- In$_{2}$S$_{4}$Sc in Imma: DFT (r2SCAN) formation energy -1.20 eV per atom
- BaMgAsF in P4/nmm, holes: HSE06 + SOC Seebeck coefficient at 900 K (doping 1e+18 per cm³) 710 μV/K, Seebeck coefficient at 900 K (doping 1e+19 per cm³) 512 μV/K, Seebeck coefficient at 900 K (doping 1e+20 per cm³) 317 μV/K, Seebeck coefficient at 900 K (doping 1e+21 per cm³) 141 μV/K
- La8Bi5Se in I-4: r2SCAN+rVV10 magnetisation 0.058 T, spin polarisation at Fermi level -21 %
- GeO$_{8}$TiZr$_{2}$ in P2: DFT (r2SCAN) shear modulus 80 GPa, Young's modulus 213 GPa
- hexagonal perovskite Ba$_{5}$O$_{15}$Ta$_{4}$, Ba vacancy, site at 0 0 0, multiplicity 1, Wyckoff letter a: r2SCAN with HSE06 band edges emission width at 300 K (electron capture at charge -1) 0.69 eV
- Ag$_{4}$O$_{5}$Ru in P$\bar{1}$: hybrid DFT (HSE06) volume 14.2 Å³ per atom
- Ba$_{5}$Bi$_{2}$OSe in P4/mmm: HSE06 + SOC undoped Seebeck coefficient (a, 300 K) 217 μV/K, undoped Seebeck coefficient (a, 600 K) 137 μV/K, undoped Seebeck coefficient (a, 900 K) 104 μV/K, undoped Seebeck coefficient (c, 300 K) -413 μV/K, undoped Seebeck coefficient (c, 600 K) -352 μV/K, undoped Seebeck coefficient (c, 900 K) -269 μV/K
- Al$_{2}$Cu$_{2}$OS$_{3}$ in Pm: DFT-PBEsol electron effective mass 0.29 electron masses
- AlCoMnPt in F$\bar{4}$3m: DFT (LDA) formation energy -0.43 eV per atom
- C$_{28}$H$_{24}$N$_{2}$O$_{4}$S$_{4}$ in P$\bar{1}$: r2SCAN+rVV10 electrons per atom (filled shells, C 2p) 2.7, band centre from the valence band top (filled shells, C 2p) -5.61 eV, electrons per atom (filled shells, H 1s) 0.7, band centre from the valence band top (filled shells, H 1s) -5.82 eV, electrons per atom (filled shells, O 2p) 4.6, band centre from the valence band top (filled shells, O 2p) -4.33 eV
- Ag$_{3}$Ca$_{3}$Pd$_{2}$ in P$\bar{6}$2m: DFT (r2SCAN) quadrupole coupling size (Pd) 166 MHz, highest NQR line (Pd) 49.7 MHz, field gradient Vzz (Ag) 11.4 ×10²¹ V/m², field gradient's asymmetry (Ag) 0.54
- Ba$_{7}$Bi$_{2}$FeO$_{2}$ in I4/mmm: DFT-PBEsol largest spin moment on one atom 2.764 μB
- KCl(100)/GeSb$_{2}$Te$_{4}$(0001): r2SCAN+rVV10 with HSE06 band edges valence offset (film less substrate) -2.75 eV
- Ni$_{2}$SiZn in Fm$\bar{3}$m: DFT (r2SCAN) interband ε2 (0.5 eV) 1.6, interband ε2 (0.75 eV) 0.87, interband ε2 (1 eV) 1.0, interband ε2 (1.25 eV) 2.9, interband ε2 (1.5 eV) 4.2, interband ε2 (2 eV) 6.4
- B$_{4}$HoMo in Pbam, for T = 600 K: DFT (r2SCAN) frequency below which heat is carried (50%) 77 cm-1, frequency below which heat is carried (90%) 205 cm-1
- Ca$_{4}$F$_{2}$O$_{3}$ in C2/m: DFT-PBEsol shear modulus (Hill average) 43.72 GPa, Young's modulus (Hill average) 111.5 GPa, Poisson's ratio (Hill average) 0.275, longitudinal speed of sound in a polycrystal 6.825 km/s, transverse speed of sound in a polycrystal 3.804 km/s
- sodium monophosphide in P2$_{1}$2$_{1}$2$_{1}$, P-site O, site at 0.15 0.18 0.12, multiplicity 4, Wyckoff letter a: r2SCAN with HSE06 band edges transition level above valence band (0/-1) 0.83 eV, transition level below conduction band (0/-1) 0.72 eV
- Mg3TiPd2 in Fd-3m: DFT (r2SCAN) mean Bader basin volume (Mg) 8.0 Å³, mean Bader basin volume (Ti) 11.2 Å³, mean Bader basin volume (Pd) 36.2 Å³
- olivine-type Er$_{2}$S$_{4}$Zn: hybrid DFT (HSE06) electronic permittivity 5.23, refractive index 2.29, birefringence 0.014, reflectance below the gap 0.153, electronic polarisability 22.8 Å³ per formula unit
- Ba$_{2}$Mn$_{2}$OSb$_{2}$ in P6$_{3}$/mmc: hybrid DFT (HSE06) calculated band gap 1.33 eV; vs experimental value: band gap = 0.59 eV (single crystal, transport gap)
- Si in Cmcm: optB88-vdW calculated band gap 0.00 eV; vs experimental value: Si (phase not stated): band gap = 1.12 eV (indirect, intrinsic)
- Nb$_{2}$Te in P4/nmm: r2SCAN+rVV10 layer thickness between outermost nuclei 7.57 Å, layer strain when freed 0.0 %, layer spacing in the crystal 10.70 Å, shortest contact between layers 4.00 Å
- yttrium oxyfluoride in P2$_{1}$/c, (11$\bar{1}$)-oriented surface, terminated by F over O: DFT (r2SCAN) outer atoms move out from slab middle (F) -0.12 Å
- AsCrTe in Pca2$_{1}$: DFT (r2SCAN) rms displacement at 298 K (Te, a) 0.075 Å, rms displacement at 298 K (Te, b) 0.077 Å, rms displacement at 298 K (Te, c) 0.075 Å